| Compound | Space group | System | Method | Remark | Result | observed |
|---|---|---|---|---|---|---|
| zinc blende gallium(III) phosphide | - | - | DFT-PBEsol | - | ρ 4.161 g/cm^3; mean nearest-neighbour distance 2.354 Å; unit-cell parameter a 5.437 Å; ⟨d⟩ from the P site to its 4 NNs 2.354 Å | density 4130 kg/m³ (cubic -43m), a = 5.451 Å (cubic, 300 K) |
| AlCrO3 | R32 | double counting: following, kelvin: 600 | PBEsol+DMFT at 600 K, paramagnetic | - | calculated energy gap of the paramagnetic state from dynamical mean-field theory 3.1 eV; maximum persistent local magnetic moment along one axis in the paramagnetic state (DMFT) 2.9 Bohr magnetons; largest DMFT instantaneous on-site magnetic moment (z component) 3.07 Bohr magnetons | - |
| KF (potassium fluoride) | Fm-3m | biaxially strained by +3% in the (001) plane | DFT-PBEsol | - | softest optical mode frequency at q = 0 (negative if unstable) 138.0 cm^-1 | - |
| BaAuH | P4/nmm | - | r2SCAN+rVV10 | - | ρ 7.87 g/cm^3; E_coh 3.28 eV/atom; density of states at the Fermi level 0.163 per eV per atom | - |
| Mn7O8 | Fm-3m | - | r2SCAN+rVV10 | - | net spin moment 0.20 μ_B/atom | - |
| SnSSe | P2/m | sheet, 1 layer | PET-OMAD-S+D3(BJ) (machine-learned potential) | - | energy of cleavage 0.54 J m-2 | - |
| Fe3TiO6 | P-1 | transition: Néel | PBE+U linear response | - | linear-response Curie–Weiss temperature ΘCW -582 K; energy width of the spin-wave dispersion from a linear-response (LR) calculation 61 meV; magnon velocity vm calculated by the linear-response method 16.5 km s⁻¹ | - |
| CoB (cobalt monoboride) | Pnma | (010)-oriented surface, 7.6 Å thick film | WC | doubtful | DOS near EF (about ±0.2 eV) 0.301 states/eV per atom | - |
| KBaAu3Sb2 | R-3m | ISPIN = 1 | r2SCAN+rVV10 | - | formation energy from the elements -0.60 eV/atom | - |
| BeZnS2 | P3m1 | - | PET-OMAD-S (machine-learned potential) | - | softest optical mode frequency at q = 0 (negative if unstable) 111.1 cm^-1; κl,avg (300 K) 32.07 W m-1 K-1; κL perpendicular to c at 300 K 35.60 W m-1 K-1; lattice contribution to the c-axis thermal conductivity at 300 K 24.99 W m-1 K-1; isotopically pure lattice thermal conductivity κ_pure at 300 K, averaged over x, y and z 34.82 W m-1 K-1 | - |
| PbTiO3 (PTO) | P4mm | biaxially strained by +1.5% in the (001) plane | DFT-PBEsol | - | elastic constant C11 242.6 GPa; elastic constant C12 96.67 GPa; elastic constant C13 71.00 GPa; elastic constant C33 85.97 GPa; elastic constant C44 8.55 GPa | unstrained PbTiO3 (P4mm): C12 101 GPa (single crystal, Brillouin scattering), C13 99 GPa (single crystal, Brillouin scattering); unstrained PbTiO3 (perovskite, P4mm): C11 235 GPa (300 K, Brillouin scattering); unstrained PbTiO3 (tetragonal, P4mm): C33 66 GPa, C44 69 GPa |
| LaZn | Pm-3m | biaxially strained by -0.5% in the (110) plane | revPBE | - | V/N 27.3 Å³ per atom | unstrained LaZn (Pm-3m): volume 26.37 Å³/atom (diffraction) |
| Eu2Pd2In | C2/c | - | DFT-r2SCAN | - | net spin moment 2.83 μ_B/atom | - |
| LiSrBi2Br | P4/nmm | - | r2SCAN+rVV10, from the optical spectrum | - | ħω_p (Drude) 5.16 eV | - |
| Nb3CN | R3m | - | DFT-PBEsol | - | basal-plane ρλ 8.514 10⁻¹⁶ Ω m²; ρλ along the c-axis 9.500 10⁻¹⁶ Ω m²; Poisson's ratio (Voigt–Reuss–Hill average) 0.309; longitudinal wave velocity of the polycrystalline aggregate 7.242 km s⁻¹; transverse acoustic velocity vT in polycrystalline form 3.805 km s⁻¹; Debye characteristic temperature from elastic data 546.3 K | - |
| CaGdZr3N5 | R3m | - | DFT-r2SCAN | - | ρ 6.87 g/cm^3; E_compound − E_competing phases -4 meV per atom; E_coh 6.57 eV/atom; density of states at the Fermi level 0.21 per eV per atom | - |
| Al4As3P | P-43m | - | revPBE+D3(BJ) | - | static relative permittivity 10.7 | - |
| KAgO | Cmme | - | r2SCAN+rVV10 | - | V/N 19.4 Å³ per atom | KAgO (I-4m2): volume 22.20 Å³/atom (diffraction) |
| α-GeTe | R3m | +3% biaxial strain in the (11-20) plane | DFT-PBEsol | - | strain component in the direction normal to (11-20) -1.251 % | - |
| MoGaGe | Fdd2 | - | PBEsol with the coupling to phonons | - | γ 5.97 mJ/(mol K²) | - |
| TiH (titanium monohydride) | Fm-3m | compare: structure | BEEF-vdW | - | E_f (BEEF-vdW) -0.247 eV/atom; standard deviation σ_BEEF of the formation energy E_f 0.044 eV/atom; BEEF-vdW error estimate for the energy above the trial's reported lower-lying structure 38 meV per atom; proportion of the ensemble in which it is energetically favoured over the lower-lying structure from its trial report 12 % | - |
| K4ZnBi2 | R-3m | temperature: 300 | Boltzmann equation in PET-MAD, on a structure that the potential relaxed and DFT didn't | - | directionally averaged lattice contribution to the thermal conductivity at 300 K (MLFF + BTE) 0.69 W m-1 K-1; κL along the highest-κL direction (BTE, MLIP, 300 K) 0.70 W m-1 K-1; smallest principal value of the MLIP-based BTE lattice thermal conductivity tensor at 300 K 0.68 W m-1 K-1; ratio of κL along the most conductive direction to that along the least conductive at 300 K (Boltzmann transport, ML interatomic potential) 1.02; direction-averaged LTC in the isotopically pure limit at 300 K (MLP-based phonon BTE) 0.69 W m-1 K-1; MLIP-predicted mean relative line width of the phonon modes at 300 K from the Peierls-Boltzmann equation 5.1 % | - |
| LuV2Ga4 | I4/mmm | - | DFT-r2SCAN | - | ρ 8.18 g/cm^3; E_coh 4.07 eV/atom; density of states at the Fermi level 0.434 per eV per atom | - |
| SnSiO4 | Cmmm | biaxially strained by +1% in the (010) plane | DFT-PBEsol | - | softest optical mode frequency at q = 0 (negative if unstable) 151.4 cm^-1 | - |